Within r2SCAN+U+rVV10, FeCl2 (ferrous chloride) in C2/m is found to have a V/N of 21.6 A^3/atom. When FeCl2 (R-3m) is measured, the volume is 21.91 Å³/atom (diffraction). Within r2SCAN shifted to the HSE06 gap, BaCd(SeO4)2 in R-3 is found to have a direct absorption onset at α = 1 μm⁻¹ of 5.81 eV, a computed absorption onset energy minus bandgap of 0.67 eV, a direct absorption onset at α = 10 μm⁻¹ of 6.33 eV, a direct absorption coefficient at 589 nm of 0.00 per μm and a photovoltaic efficiency limit of a 0.5 μm film from direct optical transitions of 0.0 %. A random alloy of Zr5Si2.25Ir0.75 in P63/mcm was studied in DFT-r2SCAN, where its ΔH_mix equals 53.2 meV/atom, its regular solution parameter Ω equals 0.756 eV per shared site, its crystallographic density Dx equals 7.08 g cm⁻³ and its relative volume of mixing ΔV_mix/V_Vegard equals 0.7 %. Within r2SCAN+rVV10, Cs3Tl2Br5Cl2 in I4/mmm is found to have a cesium 5p occupation number per atom of 6.0, an occupied Cs 5p band centre relative to EF of -8.24 eV, a thallium 6s occupation number per atom of 1.5, an occupied Tl 6s band centre relative to EF of -5.30 eV, a thallium 6p occupation number per atom of 1.3 and a bromine 4p occupation number per atom of 5.4. wurtzite GeSi was studied in HSE06 + SOC, where its intrinsic carrier conc. (T = 600 K) equals 8.1e+15 per cm³ and its intrinsic carrier conc. (T = 900 K) equals 3.3e+17 per cm³. Within DFT-r2SCAN, alpha-Ba2ZrF8 is found to have a formation energy of -4.22 eV per atom. Within DFT-r2SCAN, Ba2Pt3AgGe4 in P-4m2 is found to have an absorptive part of the interband relative permittivity at 3 eV of 6.6 and an absorptive part of the interband relative permittivity at 5 eV of 6.8. Within TASK, In5P2As2Sb in C2 is found to have a direction-averaged hole mass mh (harmonic mean) of 0.134 mₑ. Within r2SCAN+rVV10, Sr5Bi2Te2Se6 in P-3m1 is found to have a formation energy of -1.69 eV per atom. Within DFT-r2SCAN, Li6HgSn in R-3m is found to have a partial DOS of Hg 5d states at EF per eV and Hg atom of 0.006, a partial DOS of Sn 5s states at EF per eV and Sn atom of 0.076 and a partial DOS of Sn 5p states at EF per eV and Sn atom of 0.68. Zr5CuAl2 in Pbam was studied in DFT-r2SCAN, where its distance between the nearest zirconium and copper atoms equals 2.77 Å and its distance between the nearest zirconium and aluminum atoms equals 2.89 Å. Nb3CoFe2 in P4/mmm was studied in DFT-r2SCAN, where its V/N equals 14.6 A^3/atom. Au substituting for Pt in SrMg2Pt in R3m (1 in 8) was studied in DFT-r2SCAN, where its unit-cell edge length a equals 4.654 Å, its c lattice constant equals 16.99 Å, its ⟨d⟩ from the doped site to its 7 NNs equals 2.877 Å and its lattice volume change on a per-atom basis equals 0.710 %. Cs2U3WO12 in C2/m was studied in r2SCAN+U, where its largest local spin moment inside an integration sphere equals 0.90 μB and its min E(other magnetic orders) − min E(altermagnetic orders) equals -0.3 meV per magnetic atom. Within DFT-r2SCAN, matlockite (lead chlorofluoride) in P4/nmm is found to have a percent a-axis strain at 1% volumetric strain of 0.24 and a percent c-axis strain at 1% volumetric strain of 0.53. Within DFT-r2SCAN, CsYCdCl6 in P312 (on the lattice of CsYCdBr6) is found to have a frequency of the lowest Γ-point optical mode (negative values denote imaginary frequencies) of 22.71 1/cm, a one-third of the trace of the high-frequency dielectric tensor of 2.314, a direction-averaged n(0) of 1.521 and an optical birefringence (extraordinary minus ordinary) of -0.100. Within r2SCAN+U, NaPb2VF8 in P-1 is found to have an electron effective mass along b of 34 mₑ. Within DFT-r2SCAN, MnGa4 in Pnnm is found to have a maximum local moment m_max of 3.95 μB, a saturation magnetisation μ_0M_s of 0.00 T, a magnitude of the spin polarization at the Fermi level of 0.00 % and an energy advantage of parallel spin alignment over the best alternative arrangement of -66 meV per magnetic atom. Experiment gives MnGa4 (Im-3m) an ordered moment of 0.8 μB (for Mn, at 1.5 K, by neutron powder diffraction, on a polycrystal). Within PET-OMAD-S (machine-learned potential), Sc4HfRu in P4/mmm is found to have a C44 of 35.89 GPa, a ν (Hill average) of 0.313, a longitudinal wave velocity of the polycrystalline aggregate of 4.137 km s⁻¹, a transverse elastic wave velocity in the polycrystal of 2.159 km s⁻¹ and a θD from elastic constants of 260.4 K. Within DFT-r2SCAN, BaMg12Au6 in R-3m is found to have a bulk modulus K of 46 GPa. Pb2LaAl3O8 in Pn-3m was studied in DFT-r2SCAN, where its bulk modulus K equals 104 GPa. Negative charge carriers (e⁻) in Cd5OS4 in I-4m2 was studied in r2SCAN + SOC, where its Seebeck coefficient α for a doping density of 1e+18/cm³ at 600 K equals -343 uV/K, its Seebeck coefficient α for a doping density of 1e+19/cm³ at 600 K equals -162 uV/K and its Seebeck coefficient α for a doping density of 1e+20/cm³ at 600 K equals -51 uV/K. Within DFT-r2SCAN, PrRu2P2 in I4/mmm is found to have a distance between the nearest ruthenium and phosphorus atoms of 2.32 Å and a distance between the nearest praseodymium and phosphorus atoms of 3.22 Å. Within DFT-r2SCAN, Sr2Pd3Ag in R-3m is found to have a V/N of 21.0 A^3/atom. Within DFT-r2SCAN, CeMnAl2 in Cmcm is found to have a (ρλ)_max (worst transport axis) of 110 ×10⁻¹⁶ Ω m². Within DFT-r2SCAN, Ca2Au2Hg3 in Cmmm is found to have a hyperbolic spectral bandwidth Δ(ħω) of 0.00 eV and a ⟨ε2^inter⟩ (800–2500 nm) of 39. LaPd6Sn in P4/mmm was studied in DFT-r2SCAN, where its V/N equals 17.3 A^3/atom. Cs2MgH4 in I4/mmm (under uniaxial strain of +0.8% in the [100] direction) was studied in DFT-r2SCAN, where its E_strained − E_unstrained equals 0.117 meV/atom and its longitudinal stress in uniaxial tension (+) or compression (−) equals 0.242 GPa. B on Si's site in kyanite (Al2SiO5) in P-1 (site 2i at 0.21 0.7 0.07, in the growth that favours it most) was studied in r2SCAN with HSE06 band edges (remark: further charges may be stable), where its ΔEf(q = 0) with the Fermi energy at the VBM equals 1.97 eV and its ΔEf(q = -1) with the Fermi energy at the VBM equals 4.35 eV. Within WC, AgMnS2 in P63/mmc is found to have an electronic density of states near the Fermi level (within about 0.2 eV) of 0.386 states/eV per atom, a spin polarization near the Fermi level of -59.24 % and a largest local magnetic moment (spin contribution) of 1.979 μB. Tl3Ca2NpSe6 in C2/m was studied in r2SCAN+rVV10, where its magnitude of the Np spin magnetic moment with spin-orbit coupling equals 2.49 μB. Hole-type charge carriers in ThOSe (thorium oxyselenide) in P4/nmm was studied in r2SCAN + SOC (remark: The undoped crystal's own electrons and holes change the coefficient by 10 μV/K or more up to 10¹⁸ per cm³ at 900 K, and the second set's often at heavier doping and lower temperature too. Those values hang on the gap, and on giving electrons and holes the same relaxation time. r2SCAN usually makes a gap too narrow. HSE06 gives these bands a gap of 1.36 eV), where its peak relaxation-time-normalized power factor at 300 K with S at least 100 μV K⁻¹ in absolute value equals 4.2 ×10¹⁰ W/(m K² s).